Computed values

[r2SCAN] Na3TaO4 [C2/m]: ion-clamped dielectric constant = 2.68, lowest optical phonon frequency at Γ = 59 cm⁻¹, maximum zone-center phonon frequency with LO-TO splitting = 807 cm⁻¹
[PBE] AuTiS2 [P-6m2]: average volume per atom = 19.2 A^3/atom
[HSE06] WSeS (tungsten sulfoselenide) [P-3m1, #164]: calculated bandgap = 1.39 eV; vs experiment: WSeS (P3m1): optical gap 1.84 eV (film, 1 layer, photoluminescence band centre)
[vdW-DF-C09] MoGeSi [I4mm], (110) surface, 4.6 Å film: electronic DOS in a window of about ±0.2 eV centered on the Fermi energy = 0.716 states/eV per atom
[PBEsol] AlScIn2N4 [R3m, #160]: stiffness matrix element C33 = 411.6 GPa, stiffness matrix element C44 = 108.7 GPa, Poisson's ratio from the Hill-averaged bulk and shear moduli = 0.257, polycrystalline longitudinal sound velocity = 7.374 km s⁻¹, polycrystalline transverse sound velocity = 4.217 km s⁻¹, elastic Debye temperature θD = 624.1 K
[LDA] H-phase Ti2CS, pressure: 5 GPa: average volume per atom = 11.6 A^3/atom; vs experiment: Ti2CS (P63/mmc) at ambient pressure: volume 12.49 Å³/atom (diffraction)
[PBEsol] YGaN2 [P3m1, #156]: lowest optical-branch frequency at the BZ center (negative for an imaginary mode) = 119.1 cm⁻¹
[r2SCAN+rVV10 with independent particles and r2SCAN+rVV10's gap] RbPt2Se3 [R-3m]: IPA optical dielectric constant = 9.95, polarization-dependent absorption edge shift = 0.24 eV
[HSE06@PBE] cubic sodium selenoantimonate [I-43m, #217], +1.5% equibiaxial strain in (001): calculated bandgap = 2.00 eV
[AM05] wurtzite indium nitride: average volume per atom = 15.9 A^3/atom; vs experiment: volume 15.39 Å³/atom (diffraction)
[r2SCAN+rVV10] Rb2ZrOCl4 [P4/mmm]: average volume per atom = 28.0 A^3/atom
[r2SCAN+U] Ni6MnO7 [R-3, #148]: average volume per atom = 9.4 A^3/atom